At the r2SCAN+U level, Cu<sub>8</sub>Fe<sub>2</sub>O<sub>5</sub>(PO<sub>4</sub>)<sub>4</sub> [#5] shows a mean atomic volume of 12 Å^3/atom.

According to DFT (r2SCAN), Ca6AsN2Br3 [C2/m] has a mean atomic volume of 23 Å^3/atom.

At the DFT (r2SCAN) level, Mg<sub>3</sub>PdAl<sub>4</sub>(HPO<sub>4</sub>)<sub>4</sub>(PO<sub>4</sub>)<sub>4</sub>·8H<sub>2</sub>O [#1] shows a mean atomic volume of 10 Å^3/atom.

According to r2SCAN+rVV10, Y<sub>6</sub>Bi<sub>2</sub>As<sub>3</sub>Te [#12] has a mean atomic volume of 27 Å^3/atom.

According to DFT (r2SCAN), Na<sub>2</sub>BaPbO<sub>4</sub> [#121] has a mean atomic volume of 17 Å^3/atom.

In experiments on MoS2 (R3m), the volume is 17.61 Å³/atom (diffraction). At the DFT (LDA) level, 3R-molybdenum disulfide shows a mean atomic volume of 17 Å^3/atom.

According to PET-OMat-S (machine-learned potential), VCu<sub>3</sub> [#194] (remark: not the ground state) has a mean atomic volume of 12 Å^3/atom.

At the DFT (r2SCAN) level, Y<sub>3</sub>Pt<sub>2</sub>Ge<sub>4</sub> [#12] shows a mean atomic volume of 21 Å^3/atom.